DFT results

* AgCo3Al4 (P4/mmm): optB88-vdW calculated E_g 0.00 eV
* tetragonal lanthanum zinc oxide (La4Zn2O) (I4/mmm): PBEsol lowest zone-center optical phonon frequency (negative if imaginary) 51.78 1/cm, e-ph resistivity at 300 K (I ∥ ab) 42.05 μΩ-cm, phonon-induced electrical resistivity in the c direction at 300 K 56.98 μΩ-cm, e-ph coupling constant 0.371, electron mean free path λ (300 K) 4.794 nm
* Ca3IrAg2 (Cmmm): r2SCAN formation energy per atom -0.29 eV atom⁻¹
* cubic niobium zinc carbide (Nb3Zn3C) (Fd-3m): r2SCAN average Bader volume of Nb 14.8 Å³, average Bader volume of Zn 14.9 Å³, average Bader volume of C 11.3 Å³
* monoclinic silver manganese oxide (AgMnO2) (C2/m): MACE-MPA-0 (machine-learned potential) (remark: not the ground state) lowest zone-center optical phonon frequency (negative if imaginary) 91.33 1/cm
* cubic calcium magnesium selenide (CaMg26Se27) (Fm-3m): r²SCANh calculated band gap including spin-orbit coupling 2.95 eV, volumetric mass density 4.18 g/cm³, energy relative to competing phases 16 meV atom⁻¹
* monoclinic Ba2CdH6P4O16 (011) (P2_1/c), terminated by H (out of BaHO2), with BaO2 (out of BaHO2) and HO beneath, from the bulk band edges: HSE06 E_vac − E_CBM 0.70 eV
* hexagonal MgGeO2 (P6_3mc): LDA volume per atom 13.1 Å3/atom
* Cu3PuSe3 (R-3): HSE06 calculated E_g 1.57 eV
* monoclinic TcAg3Br2F6 (C2/m): r2SCAN 2p-projected electron count per F site in the occupied bands 5.6, centroid of the occupied F 2p PDOS (E_F = 0) -4.50 eV
* monoclinic tristrontium magnesium disilicate (Sr3MgSi2O8) (C2/c): r2SCAN distance to the convex hull 0.0 meV atom⁻¹, cohesive energy 6.06 eV atom⁻¹, volumetric mass density 4.37 g/cm³
* B2 potassium iodide: r²SCAN+rVV10 distance to the convex hull 41 meV atom⁻¹, cohesive energy 2.84 eV atom⁻¹, volumetric mass density 3.62 g/cm³, E_form (SOC) -1.638 eV atom⁻¹ [expt.: KI (Fm-3m): cohesive energy = 125.1 kcal/mol, density = 3.1 g/cm³ (initial density of shock-compression sample), formation enthalpy = -327.9 kJ/mol (compiled standard enthalpy)]